First-principles data

Task: estimate the PBE0 result for the Ti_Hf–Ga_Hf center in ordered Hf0.5Zr0.5O2 (Pc, monoclinic) (compositionally ordered alloy) (remark: the host may rearrange around Ga_Hf–Ti_Hf(+1); the host may rearrange around Ga_Hf–Ti_Hf(+2)).
Answer: (+1/+2) double donor level above the valence band 0.78 eV

Task: estimate the DFT-r2SCAN result for BaMg2Pb2 (P4/nmm, tetragonal).
Answer: Bader volume averaged over Ba sites 31.1 Å3, Bader volume averaged over Mg sites 9.3 Å3 and Bader volume averaged over Pb sites 51.6 Å3

Q: What does DFT-r2SCAN give for K3In2Br5 (I4/mmm) (+3.38% shear strain between [110] and [001])?
A: The lowest zone-center optical phonon frequency (negative if imaginary) is 11.93 cm-1.

Task: estimate the r²SCAN+rVV10 result for the (10-10) surface of InBi (P63mc) (ending in InBi over InBi).
Answer: electron work function 4.31 eV

Task: estimate the r²SCAN+U result for La2MgVO6 (P21/c, monoclinic).
Answer: Bader volume averaged over La sites 17.4 Å3, Bader volume averaged over Mg sites 4.4 Å3, Bader volume averaged over V sites 6.6 Å3 and Bader volume averaged over O sites 12.4 Å3

Task: estimate the DFT (LDA) result for Mg2ZnIn (Cmmm, orthorhombic).
Answer: lowest zone-center optical phonon frequency (negative if imaginary) 51.28 cm-1

Task: estimate the DFT-PBEsol result for the Co_Pd defect in WPdNi6 (P4/mmm, tetragonal) (substituted fraction x = 1/4).
Answer: cell parameter a 3.577 Å, length of lattice vector c 7.120 Å, mean dopant–neighbour distance over the 12 closest atoms 2.500 Å and lattice volume change on a per-atom basis -1.007 %

Task: estimate the r²SCAN with HSE06 band edges result for the La_Ca defect in CaV2O6 (C2/m, monoclinic).
Answer: E_ZPL (hole capture, initial charge 0) 3.45 eV, structural relaxation energy after a defect of charge 0 captures a hole 0.36 eV, average phonon energy for hole capture in charge state 0 98 meV, lower bound on the Huang–Rhys factor S for hole capture in charge state 0 3.7, classical hole capture barrier (q = 0) 6.62 eV and photoluminescence peak energy for radiative recombination of a valence-band hole with the defect in charge state 0 3.09 eV

Task: estimate the r²SCAN+rVV10 result for a film of hexagonal Dy(0001) on monoclinic MoO2(010).
Answer: work of separation (WoS) 3.67 J m-2, shortest distance across the interface 2.13 Å and contact potential difference -2.78 eV

Task: estimate the DFT-HSE06 result for the Gd_Ca defect in Ruddlesden-Popper Ca3Ti2O7 (Wyckoff site 4a, x = 0, y = 0.25, z = 0) (remark: further charges may be stable; 4f levels left out).
Answer: (0/+1) donor level above the valence band 4.06 eV and (0/+1) donor level below the conduction band 0.00 eV

Task: estimate the HSE06+SOC result for conduction electrons in BaBPO5 (P3121, trigonal).
Answer: Seebeck coefficient (1e+18 cm⁻³ doping, 900 K) -543 μV/K, Seebeck coefficient (1e+19 cm⁻³ doping, 900 K) -346 μV/K and Seebeck coefficient (1e+20 cm⁻³ doping, 900 K) -162 μV/K

Q: What does r²SCAN+rVV10 give for full-Heusler Co2MnSn(1 1 0) surface?
A: The electron work function is 4.56 eV.

Task: estimate the r²SCAN+U result for ZnNiHfO4 (Imma, orthorhombic).
Answer: B0 169 GPa

Q: What does DFT-r2SCAN give for Pd5ZnAs (P4/mmm, tetragonal)?
A: The ΔEf is -0.43 eV atom⁻¹.

Task: estimate the r²SCAN+rVV10 shifted to the HSE06 gap result for C18H15BrF3NO (P1, triclinic).
Answer: absorption threshold for vertical transitions at α = 1 μm⁻¹ 4.54 eV, computed absorption threshold measured from the band-gap energy 0.02 eV, absorption threshold for vertical transitions at α = 10 μm⁻¹ 4.76 eV, coefficient of direct absorption for 589 nm light 0.00 per μm and theoretical maximum power conversion efficiency of a 0.5 μm thick solar cell from direct absorption 0.0 %

Task: estimate the DFT-r2SCAN result for Pd4CuAg (P4/mmm, tetragonal).
Answer: B0 165 GPa

Task: estimate the DFT-HSE06 result for GeAs (Cmce, orthorhombic).
Answer: computed band gap 1.54 eV
As measured, GeAs (monoclinic layered, C2/m) has a band gap of 0.8 eV (single crystal, 77 K, scanning tunnelling spectroscopy).

Q: What does r²SCAN with HSE06 band edges give for the F_S defect in KTaS5 (P21/c, monoclinic) (Wyck. 4e, frac. coords [0.45, 0.08, 0.05])?
A: The E_ZPL (hole capture, initial charge 0) is 1.26 eV.

Task: estimate the DFT-r2SCAN result for Ba3Cu6Ga5 (Immm, orthorhombic).
Answer: ΔEf -0.22 eV atom⁻¹

Q: What does DFT-r2SCAN give for WRu15Si16 (Fm-3m, cubic)?
A: The volume per atom is 12.5 Å3/atom.

Task: estimate the r²SCAN+rVV10 with HSE06 band edges result for R-3m RbPrSe2(10-14) on P-43m Cu3VSe4(110) (remark: 4f levels left out).
Answer: hole barrier from RbPrSe2 into Cu3VSe4 -0.687 eV and electron barrier from Cu3VSe4 into RbPrSe2 0.131 eV

Q: What does r²SCAN with HSE06 band edges give for the H_i defect in Ca3B2N4 (Pnnm, orthorhombic) (at the defect's most favorable μ limit)?
A: The energy of formation for net charge +1 with the electron chemical potential at the VBM is -0.97 eV and the energy of formation for net charge -1 with the electron chemical potential at the VBM is 3.91 eV.

Q: What does DFT (LDA) give for TaCuGa2 (P4/mmm, tetragonal)?
A: The volume per atom is 14.0 Å3/atom.

Task: estimate the DFT-r2SCAN result for the Rh2P/GaN(000-1) metal-semiconductor junction.
Answer: interfacial energy 2.32 J m-2